Calculated properties

compound	symmetry	case	functional	remark	result	experiment
Bi<sub>3</sub>GaO<sub>6</sub>	Cmc2<sub>1</sub>	conduction electrons	r2SCAN with spin–orbit coupling	-	600 K Seebeck coefficient when doped to 1e+18 carriers per cubic centimeter -638 uV/K; 600 K Seebeck coefficient when doped to 1e+19 carriers per cubic centimeter -440 uV/K; 600 K Seebeck coefficient when doped to 1e+20 carriers per cubic centimeter -249 uV/K; 600 K Seebeck coefficient when doped to 1e+21 carriers per cubic centimeter -86 uV/K	-
amorphous HfAl2O5	-	Ba on Al's site, mean over sites	HSE	this method missed its lab check; a learned potential made the glass; only 1 of 6 sites gave a value	E<sub>t</sub> − E<sub>V</sub>, vertical transition -1 → 0 -0.01 eV; vertical defect level below E<sub>c</sub>, charge state -1 to 0 5.54 eV	-
R-3m B6O(01-12) on R-3 MgTiO3(01-12)	-	-	r2SCAN+rVV10 with HSE06 band edges	-	valence band lineup (film measured from the substrate) 2.95 eV; conduction band lineup (film measured from the substrate) 0.485 eV	-
BrCl<sub>6</sub>K<sub>2</sub>Re	P1	-	r2SCAN+rVV10	-	electron effective mass for density of states calculations 3.5 m0; effective density of states in the conduction band at 300 K 1.7e+20 cm⁻³; gap to the next-higher conduction band in the same spin channel 0.98 eV; valence-band hole effective mass 47 m0; valence band DOS mass 16 m0; effective density of states for holes at T = 300 K 1.6e+21 cm⁻³	-
CaO<sub>7</sub>Si<sub>2</sub>U	C2	-	r2SCAN+U	-	V/N 13.5 A^3/atom	-
Mg2In3	R-3m	-	GAM	-	mean density of states in a window of roughly ±0.2 eV centred on E<sub>F</sub> 0.381 states/eV per atom	-
Rh<sub>3</sub>Th	Pm-3m	-	PET-OMat (a learned potential that was trained on PBE), at its own relaxed structure and not DFT's	-	V/N 17.6 A^3/atom	volume = 17.82 Å³/atom (diffraction)
AuCu<sub>2</sub>Mg<sub>2</sub>Sc<sub>2</sub>Zn	P-4m2	neutral Au vacancy (VAu), Au-rich	r²SCAN	-	energy of formation with atoms fixed at their unrelaxed positions 2.19 eV; ΔM<sub>tot</sub> 0.0 μB	-
monoclinic K3PrTm2Se6	C2/m	-	r2SCAN+rVV10	-	average electron effective mass 0.53 m0	-
AlLaO<sub>8</sub>Ta<sub>2</sub>	P2/m	-	r²SCAN	-	heat of formation -3.16 eV per atom	-
Cu<sub>2</sub>Pd<sub>6</sub>V	C2/m	-	r²SCAN	-	electric field gradient V<sub>zz</sub> at V 1.42 ×10²¹ V/m²; (V<sub>xx</sub> − V<sub>yy</sub>)/V<sub>zz</sub> at the V site 0.71; V quadrupolar coupling constant C<sub>Q</sub> (absolute value) 1.79 MHz; highest V NQR frequency 0.362 MHz; electric field gradient V<sub>zz</sub> at Cu -1.69 ×10²¹ V/m²; (V<sub>xx</sub> − V<sub>yy</sub>)/V<sub>zz</sub> at the Cu site 0.17	-
C<sub>5</sub>Ca<sub>4</sub>Co<sub>2</sub>Ni	C2/m	-	r²SCAN	-	slope of ln(magnetic moment) vs. ln(volume) 3.01; B 84.6 GPa	-